Simulation summary

## NaAcSe2 in R-3m, rhombohedral
r2SCAN+rVV10 results
closest Ac–Se contact distance: 3.11 Å
closest Na–Se contact distance: 3.11 Å

## SrSnTeO6 in P312, trigonal, tin-on-strontium antisite defect
r2SCAN with HSE06 band edges results
remark: further charges may be stable
PL FWHM (300 K, electron capture, initial charge +2): 0.58 eV

## BaMg3Ga2 in Immm, orthorhombic
r²SCAN results
elastic constant C11: 77.5 GPa
elastic constant C12: 21.5 GPa
elastic constant C13: 19.3 GPa
elastic constant C22: 78.7 GPa
elastic constant C23: 13.5 GPa
elastic constant C33: 87.7 GPa

## Rb2Cu2CdCl6 in C2/m, monoclinic
r2SCAN+rVV10 results
m*_DOS (electrons): 0.42 m0
conduction-band effective DOS at 300 K: 6.8e+18 cm^-3
energy separation between the two lowest conduction bands: 2.24 eV
effective mass of holes: 2.7 m0
m*_DOS,h: 3.7 m0
valence-band effective DOS at 300 K: 1.8e+20 cm^-3

## amorphous Hf60Ba35Sc5 oxide
r2SCAN+rVV10 results
remark: a learned potential made the glass
minimum thermal conductivity κ_min at 300 K from the Cahill model: 0.66 W m⁻¹ K⁻¹
κ_min (Cahill-Pohl, high-T limit): 0.70 W m⁻¹ K⁻¹
longitudinal sound velocity: 3.88 km s⁻¹
transverse sound velocity: 1.98 km s⁻¹

## ZnSc2F8 in C2/m, monoclinic
r2SCAN shifted to the HSE06 gap results
refractive index at 589 nm at 26° to the c axis: 1.51
refractive index at 589 nm for light polarized along b: 1.52
n (λ = 589 nm, E at 12° to a): 1.56

## FrKMnCl4 in P2_1/m, monoclinic
HSE results
calculated minimum direct band gap: 5.20 eV
calculated band gap with SOC: 5.20 eV

## TiSi2(021) [Cmcm] on a C15 YRh2(110) substrate
r2SCAN+rVV10 results
work of separation (WoS): 4.13 J m-2
d_min (film–substrate): 2.28 Å
contact potential difference V_CPD: 0.64 eV

## phenanthrene (C14H10)
r2SCAN+rVV10 results
heat of formation: 0.00 eV/atom
experiment: formation enthalpy = 110.1 kJ/mol (298.15 K, combustion calorimetry)

## tetragonal MoO2(001)/antiperovskite Na3OCl(100)
r2SCAN+rVV10 with HSE06 band edges results
remark: this method failed a lab check: a barrier's change between two metals on one substrate
n-SBH: 0.302 eV
p-SBH: 3.36 eV

## rhombohedral Ba2BiSbO6(10-11) on an orthorhombic MgB7(001) substrate
r2SCAN+rVV10 results
work of separation (WoS): 2.31 J m-2
d_min (film–substrate): 1.41 Å
interface dipole (ID): -2.68 eV

## tetragonal ZnSnP2(110) on a tetragonal CdSnP2(110) substrate
r2SCAN+rVV10 results
interfacial separation energy per unit area: 1.76 J m-2
closest approach of atoms across the junction: 2.39 Å
interfacial dipole step Δ_dip: 0.09 eV